Calculations on valence-band holes in Ba2O3Pt (Immm) with r2SCAN + SOC (remark: The undoped crystal's own electrons and holes change the coefficient by 10 μV/K or more up to 10¹⁸ per cm³ at 300 K, up to 10²⁰ at 600 K and up to 10²⁰ at 900 K, and the second set's often at heavier doping and lower temperature too. Those values, of which some even have their sign reversed, hang on the gap, and on giving electrons and holes the same relaxation time. r2SCAN usually makes a gap too narrow. HSE06 gives these bands a gap of 1.71 eV) yield a Seebeck coefficient (1e+18 cm⁻³ doping, 300 K) of 620 μV K⁻¹, a Seebeck coefficient (1e+19 cm⁻³ doping, 300 K) of 437 μV K⁻¹, a Seebeck coefficient (1e+20 cm⁻³ doping, 300 K) of 241 μV K⁻¹ and a Seebeck coefficient (1e+21 cm⁻³ doping, 300 K) of 78 μV K⁻¹.
Calculations on SrWO4 (P4/nbm) with r2SCAN yield a conduction-band Fröhlich electron–phonon coupling constant of 3.93, a conduction-band polaron binding energy of 197 meV, a polaron mass for electrons of 3.5 m_e, a Fröhlich coupling constant α for holes of 6.86 and an average energy of the polar longitudinal-optic modes of 47 meV.
With PBEsol, we obtain for AsP2RbZn4 (P4/mmm) a min. optical phonon freq. at Γ (imag. as negative) of -58.02 cm⁻¹.
With r2SCAN+U, we obtain for Zn2VO4 (Imma) a Zn phonon band center of 178 cm⁻¹, a V phonon band center of 288 cm⁻¹ and an O phonon band center of 440 cm⁻¹.
With r2SCAN+rVV10, we obtain for C6H7CdI2NO (P-1) an elastic tensor component C24 of 3.0 GPa, an elastic tensor component C25 of -1.2 GPa, an elastic tensor component C26 of 1.4 GPa, an elastic tensor component C34 of -1.3 GPa, an elastic tensor component C35 of -1.3 GPa and an elastic tensor component C36 of 0.2 GPa.
Calculations on Cs2PaSe4Sr (P2/m) with HSE06 yield a computed bandgap energy of 2.2 eV.
Calculations on Ac3IO4 (P4/mmm) (300 K) with r2SCAN yield a median speed of the phonons responsible for heat conduction along the hardest heat-flow direction of 1.5 km s⁻¹ and a median phonon scattering time for heat-carrying modes in the direction of poorest heat conduction of 29 ps.
With HSE06, on the structure from r2SCAN+U, we obtain for HfO6V2 (Pbcn) a high-frequency dielectric constant (HSE06) of 5.98.
With r2SCAN, we obtain for B6Hf5 (Cmmm) a mass density of 11.97 g/cm3, a decomposition energy ΔEd (compound minus competing phases) of 17 meV per atom, a cohesive energy per atom of 7.13 eV atom⁻¹ and an electronic density of states at the Fermi level N(EF) of 0.31 per eV per atom.
With r2SCAN, we obtain for AlCCr2 (R-3m) a magnetization M of 0.0 μB/atom.
Calculations on the O 1s core level of BaK2MnO8V2 (P-3m1) with HSE06 yield a binding energy below the valence band edge of 527.49 eV.
With r2SCAN+rVV10, we obtain for Al2MgTe4 (P-42m) a shear modulus of 17.3 GPa, a tensile modulus of 44.6 GPa, a Poisson's ratio of 0.29, a mass density of 4.36 g/cm3, a bulk modulus B of 34.7 GPa and a universal anisotropy index A^U of 1.3.
With r2SCAN, we obtain for BV (Pnma) (NSP calculation) an atomic volume of 9 Å³/atom. Measurements on BV (Cmcm) find a volume of 9.16 Å³/atom (295 K, diffraction).
With r2SCAN, we obtain for Ru6ScV5 (Cmmm) a Curie transition temperature of 289 K, a mean-field ordering temperature of 476 K, a Curie–Weiss temperature of 475 K and a bandwidth of the spin-wave dispersion of 421 meV.
Calculations on Ag2AuRbSe2 (Pnnm) with r2SCAN+rVV10 yield an average Bader volume per Rb atom of 27.1 Å^3, an average Bader volume per Ag atom of 22.7 Å^3, an average Bader volume per Au atom of 27.8 Å^3 and an average Bader volume per Se atom of 30.1 Å^3.
With HSE06, we obtain for FeMn2Ni4Pt (Pmmm) (remark: not the ground state; doubtful: it relaxed to a cell whose proportions differ from the given one's by over 8%) a formation energy per atom of -0.3 eV atom⁻¹.
With r2SCAN with HSE06's shift, we obtain for amorphous Si60Zn40 oxide (remark: a learned potential made the glass) a n at 633 nm of 1.594.
With r2SCAN, we obtain for Rh4BeSi2 (P4/mmm) an atomic volume of 13 Å³/atom.
With r2SCAN, we obtain for Ba4O9Pt3 (P1) a computed bandgap energy of 2.1 eV.
Calculations on CCuFeLa2 (P4/mmm) with r2SCAN yield an imaginary part of the interband dielectric function at 3 eV of 9.8 and an imaginary part of the interband dielectric function at 5 eV of 6.8.
With r2SCAN+U, we obtain for Gd3Cu2CmO8 (P4mm) a M_tot of 0.00 μB per formula unit.
With r2SCAN+U+rVV10, we obtain for TlBiVCl6 (P-31c) a ΔE to next VB (same spin) of 0.00 eV.
With r2SCAN, we obtain for AlLaMgNi (Amm2) an Al 3p PDOS per atom integrated over occupied states of 2.5 and a centre of gravity of the occupied Al 3p states with respect to the Fermi energy of -2.43 eV.
Calculations on AgCo2Sc (P4/mmm) with PBEsol+DMFT yield a maximum dynamically screened moment of a d shell in the paramagnetic state of 0.831 μB, a largest instantaneous d-shell moment m_inst of 1.562 μB and a quasiparticle mass enhancement of 2.619.
Calculations on MgO6RhY2 (R3) with r2SCAN shifted to the HSE06 gap yield a computed optical absorption onset relative to Eg of 0.04 eV, a direct absorption edge (α = 10 μm⁻¹) of 1.84 eV, an α at 589 nm (direct transitions only) of 19 per μm and a photovoltaic efficiency limit of a 0.5 μm film from direct optical transitions of 25.7 %.
Calculations on Si0.59Zn0.23Y0.11Na0.07O1.61 glass with r2SCAN with HSE06's shift (remark: a learned potential made the glass) yield a computed Eg (Tauc) of 5.097 eV and a n at 633 nm of 1.618.
Calculations on CoMnO6Sc2 (P2_1/c) with r2SCAN+U yield a shear modulus of 84.5 GPa, a tensile modulus of 221 GPa, a Poisson's ratio of 0.31, a mass density of 4.97 g/cm3, a bulk modulus B of 178 GPa and a universal anisotropy index A^U of 0.64.
Calculations on w-BN with PBEsol+D3(BJ) yield a min. optical phonon freq. at Γ (imag. as negative) of 469.6 cm⁻¹.
Calculations on Cr on C's site in 4H-SiC (P63mc) (site 2a at 0 0 0.19) with HSE06 (remark: further charges may be stable) yield an acceptor level (-/0) below Ec of 0.23 eV. Measurements on SiC (4H, P63mc) find a defect level below the conduction band of 0.15 eV (for Cr, acceptor, hexagonal site, DLTS and radiotracer).
Calculations on Pnma MoGe2(100) on P63/mmc BN(0001) with r2SCAN+rVV10 (remark: this method failed a lab check: work of separation) yield a work of separation of 0.36 J m⁻².
With r2SCAN, we obtain for Al6O12PoYb4 (I-43m) an aluminum electric field gradient (Vzz) of 0.98 ×10²¹ V/m², a η of the EFG at Al of 0.00, an Al NQCC (absolute value) of 3.48 MHz, a max. NQR freq. (Al) of 1.04 MHz, a polonium electric field gradient (Vzz) of 0.00 ×10²¹ V/m² and an oxygen electric field gradient (Vzz) of 2.43 ×10²¹ V/m².
Calculations on CaPtCd2 (Cmcm) with r2SCAN yield a mass density of 8.60 g/cm3, a decomposition energy ΔEd (compound minus competing phases) of -20 meV per atom, a cohesive energy per atom of 3.10 eV atom⁻¹ and an electronic density of states at the Fermi level N(EF) of 0.48 per eV per atom.